First-principles data

r²SCAN predicts that CeThN2Te (I4mm) has a mass density of 8.21 g/cc, an energy relative to the most stable decomposition products of 5 meV per atom and a cohesive energy per atom of 6.29 eV atom⁻¹. r2SCAN+rVV10 predicts that ZrTiF6 (Fm-3m) has a mean atomic volume of 17.2 Å3/atom. In the lab, ZrTiF6 (Fm-3m) shows a volume of 17.29 Å³/atom (diffraction). r2SCAN+rVV10 predicts that BaIn<sub>2</sub>Te (Cmcm) has a mass density of 5.69 g/cc, an energy relative to the most stable decomposition products of 189 meV per atom, a cohesive energy per atom of 3.37 eV atom⁻¹ and a D(E<sub>F</sub>) of 0.31 per eV per atom. a learned potential, on a structure that the potential relaxed and DFT didn't gives Bi<sub>5</sub>AlMg<sub>4</sub>Na<sub>4</sub> (Cc, monoclinic) a MLIP-relaxed volume (no DFT relaxation) of 28.18 Å3/atom, a ΔE<sub>f</sub> with both energy and relaxation from an ML potential instead of DFT of -0.381 eV atom⁻¹ and a ΔE<sub>MLIP</sub> vs. competing phases (MLIP-relaxed, not DFT-relaxed) of 52 meV per atom.